First-principles data

With r2SCAN with HSE06 band edges, we obtain for copper in an interstitial position in MgCN2 (magnesium cyanamide) (P63/mmc) (in the growth that favours it most) (remark: further charges may be stable) a formation energy in the +2 charge state with the Fermi level at the valence band maximum of 1.51 eV, a formation energy in the +1 charge state with the Fermi level at the valence band maximum of 1.43 eV, a formation energy in the 0 charge state with the Fermi level at the valence band maximum of 4.99 eV and a formation energy in the -1 charge state with the Fermi level at the valence band maximum of 8.40 eV.

Experimentally, C22H18N4O4 (P-1) has a volume of 9.47 Å³/atom (296 K, diffraction). With r2SCAN+rVV10, we obtain for C22H18N4O4 (P-1) a V/N of 8.9 Å³/atom.

With PBEsol, we obtain for Sr3Ca3CoCu2Al3 (Cm) a V/N of 29.7 Å³/atom.

With r2SCAN+rVV10, we obtain for amorphous Si95B5 oxide (remark: a learned potential made the glass) a 300 K min. thermal conductivity (Cahill-Pohl) of 1.0 W m-1 K-1, a Cahill–Pohl κ_min in the high-temperature limit of 1.2 W m-1 K-1, a longitudinal sound velocity v_l of 5.72 km/s and a S-wave velocity of 3.44 km/s.

Calculations on EuSnTl2 (Cmcm) with r2SCAN yield a minimum thallium–tin bond distance d_min of 3.25 angstrom and a minimum europium–thallium bond distance d_min of 3.38 angstrom.

Calculations on C2V3(01-12) (R-3c) (outermost layer V, subsurface C) with r2SCAN yield a vacuum work function of 3.81 eV.

As measured, unstrained MoAs2 (C2/m) has a band gap of 0 eV (a metal, no gap). Calculations on MoAs2 (molybdenum diarsenide) (C2/m) (+3.6% biaxial strain in the (001) plane, other dimensions held) with SCAN+rVV10 yield a computed bandgap energy of 0.00 eV.

With PBEsol, we obtain for As2BiGaIn2 (Cm) a formation energy of -0.10 eV per atom.

Calculations on Sr2FeWO6 (P21/c) with r2SCAN+U shifted to the HSE06 gap yield a computed offset of the absorption onset above the band gap of 0.15 eV, an absorption threshold for vertical transitions at α = 10 μm⁻¹ of 2.65 eV, a direct absorption coefficient at 589 nm of 0.61 per μm and an ideal solar cell efficiency for a 0.5 μm thick absorber with direct absorption only of 16.7 %.

With r2SCAN, we obtain for CaCuPtO4 (C2/c) a shear modulus of 46.0 GPa, a Young's modulus of 123 GPa, a Poisson's coefficient ν of 0.34, a mass density of 7.28 g/cm³, a hydrostatic bulk modulus of 120 GPa and a universal anisotropy index A^U of 1.1.

With r2SCAN, we obtain for MnRu2V (Fm-3m) an absorptive part of the interband relative permittivity at 0.5 eV of 89, an absorptive part of the interband relative permittivity at 0.75 eV of 37, an absorptive part of the interband relative permittivity at 1 eV of 33, an absorptive part of the interband relative permittivity at 1.25 eV of 37, an absorptive part of the interband relative permittivity at 1.5 eV of 41 and an absorptive part of the interband relative permittivity at 2 eV of 41.

Calculations on Ba4Fe3O12Y (P-1) with r2SCAN+U yield a shear modulus of 32.0 GPa, a Young's modulus of 87.5 GPa, a Poisson's coefficient ν of 0.37, a mass density of 5.85 g/cm³, a hydrostatic bulk modulus of 108 GPa and a universal anisotropy index A^U of 8.5.